According to r2SCAN, Al3CuRh2Hf3 (#189) has a formation energy of -0.76 eV per atom.

According to r2SCAN, Y5S6 (#12) has a colour CIELAB (L*) of 50, a colour CIELAB (a*) of 43, a colour CIELAB (b*) of 34 and a colour CIELAB (C*) of 55.

According to r²SCAN + spin-orbit coupling, SnAlSe (#166) (remark: The undoped crystal's own electrons and holes change the coefficient by 10 μV/K or more up to 10²⁰ per cm³ at 300 K, up to 10²⁰ at 600 K and up to 10²¹ at 900 K, and the second set's often at heavier doping and lower temperature too. Those values, of which some even have their sign reversed, hang on the overlap, and on giving electrons and holes the same relaxation time. r2SCAN can close a real gap. HSE06 gives these bands no gap) has a undoped Seebeck coefficient (a, 600 K) of -18 μV/K, a undoped Seebeck coefficient (a, 900 K) of -32 μV/K, a undoped Seebeck coefficient (c, 300 K) of -27 μV/K, a undoped Seebeck coefficient (c, 600 K) of -68 μV/K and a undoped Seebeck coefficient (c, 900 K) of -102 μV/K.

At the r²SCAN+rVV10 level, V_S (q = 0) (next to 1 Pb and 2 Sn) in SnPbSSe (#6) (32-atom supercell, referenced to the pure elements) shows a formation energy of 2.62 eV.

At the r2SCAN level, RhY2Ge (#11) shows an elastic constant (C44) of 39.9 GPa, an elastic constant (C55) of 30.2 GPa, an elastic constant (C66) of 43.3 GPa, an elastic constant (C15) of -2.2 GPa, an elastic constant (C25) of 2.0 GPa and an elastic constant (C35) of 5.5 GPa.

According to r²SCAN+rVV10, Fe2BaSe3 (#26) has a largest spin moment within a sphere of 3.18 μB and a best other order less best altermagnet of -110 meV per magnetic atom. Measurements on Fe2BaSe3 (orthorhombic Pnma) find an ordered moment of 2.8 μB (powder, for Fe, neutron scattering).

According to HSE06, Sr2CuPd3P4 (P-4m2) has a density of states within about 0.2 eV of the Fermi level of 0.301 states/eV per atom.

At the PET-OMAD-S (machine-learned potential) level, MoV2HfN2 (#44) (remark: doubtful: it relaxed to a cell whose proportions differ from the given one's by over 8%) shows a volume of 12.0 Å³ per atom.

At the PBEsol level, ZnLaPO (#166) shows a lowest optical phonon at the zone centre (negative if imaginary) of 70.03 cm⁻¹.

According to r2SCAN, Pu3CdRb4O12 (#229) has a net magnetic moment of 0.30 μB per atom.

At the SOGGA11 level, MgZrSe2 (P63/mmc) shows a bulk modulus of 87 GPa.

At the rVV10 level, Ca2Sr2IBr7 (#8) shows a lowest optical phonon at the zone centre (negative if imaginary) of 27.14 cm⁻¹.